Simulation summary

Rb<sub>4</sub>K<sub>2</sub>In<sub>2</sub>O<sub>5</sub> (C2/m) was studied in r²SCAN shifted to the HSE06 gap, where its index of refraction at 8° to the a-axis for a wavelength of 589 nm equals 1.94, its n<sub>b</sub>(589 nm) equals 1.94 and its n(589 nm) nearly ⊥ ab equals 2.33.
Within HSE06 hybrid DFT, pyrochlore AgSbO<sub>3</sub> is found to have a calculated E<sub>g</sub> of 2.07 eV. Experiment gives it a band gap of 2.3 eV (powder, spectroscopic ellipsometry).
Ni<sub>3</sub>TeO<sub>6</sub> (P2<sub>1</sub>/c) was studied in r²SCAN+U, where its pressure derivative of the band gap equals 27.5 meV/GPa, its calculated band-gap deformation potential dE_g/d ln V equals -4.28 eV, its calculated hydrostatic deformation potential of the lowest direct gap (dE/d ln V) equals -4.28 eV, its logarithmic volume derivative of the magnetic moment equals 0.04 and its K equals 156 GPa.
LuPuO<sub>4</sub> (P4/mmm) was studied in r²SCAN+U, where its Pu-projected spin moment magnitude from a calculation with spin-orbit coupling equals 2.77 Bohr magnetons and its spin contribution to the total magnetic moment with SOC equals 2.86 μB per formula unit.
Within r²SCAN+rVV10, Mo<sub>5</sub>P<sub>3</sub> (I4/mcm) is found to have a formation enthalpy of -0.38 eV per atom.
Ti<sub>7</sub>Rh (Immm) was studied in r2SCAN meta-GGA, where its number of 3d electrons per titanium atom in filled states equals 2.9, its normalized first moment of the occupied Ti 3d projected density of states about E<sub>F</sub> equals -1.33 eV, its number of 4d electrons per rhodium atom in filled states equals 8.3 and its normalized first moment of the occupied Rh 4d projected density of states about E<sub>F</sub> equals -3.53 eV.
Within r²SCAN+rVV10, ZnSnSbAs (I212121) is found to have a C44 of 38.4 GPa, a C55 of 39.1 GPa and a C66 of 40.5 GPa.
Within r2SCAN meta-GGA, Sc3Ni7Cu2 (R-3m) is found to have a first-neighbor distance r(Ni–Ni) of 2.38 Å, a NN Ni–Cu separation of 2.42 Å, a NN Sc–Ni separation of 2.73 Å and a NN Sc–Cu separation of 2.78 Å.
K<sub>4</sub>Ac<sub>3</sub>BiO<sub>8</sub> (R-3m) was studied in r2SCAN meta-GGA, where its energy separation between the two highest valence bands equals 0.41 eV.
Within r²SCAN+rVV10, NaCl-type BaSe (for T = 300 K) is found to have a lattice thermal conductivity κ<sub>L</sub> of 9.6 W/m·K, a κ<sub>lat</sub> without phonon-isotope scattering of 9.8 W/m·K, a lattice thermal conductivity at a grain size of 100 nm of 6.1 W/m·K, a lattice thermal diffusivity of 8.5 mm²/s, an isochoric heat capacity per unit volume of 1.13 MJ/(m³ K) and a heat-capacity-weighted anharmonic phonon linewidth as a percentage of frequency of 0.91.
Within r2SCAN meta-GGA, PdNiSn<sub>4</sub> (R-3m) (at the lattice parameters of CoNiSn<sub>4</sub>) is found to have a lowest zone-centre optic mode frequency (negative when imaginary) of 69.30 cm-1.
LaNi<sub>4</sub>Ir (Cmmm) was studied in r2SCAN meta-GGA, where its La atomic magnetic moment μ(La) equals -0.06 Bohr magnetons and its Ir atomic magnetic moment μ(Ir) equals 0.20 Bohr magnetons.
Within r2SCAN meta-GGA, the (001) surface of ZnSi5As2 (P-4m2) (remark: may be polar) is found to have a specific surface energy of 1.54 J/m^2.
Within r2SCAN meta-GGA, PdPtS<sub>2</sub> (Pmmm) is found to have a C44 of 17.8 GPa, a C55 of 22.2 GPa and a C66 of 10.2 GPa.
BaZn<sub>3</sub>In<sub>2</sub>O<sub>7</sub> (P6<sub>3</sub>mc) was studied in r2SCAN meta-GGA, where its magnitude of the Zn quadrupole coupling constant equals 12.3 MHz and its highest NQR transition frequency for Zn equals 3.29 MHz.
Within optB86b-vdW, C15 Laves phase TaV<sub>2</sub> is found to have a net spin moment of 0.00 μB/atom.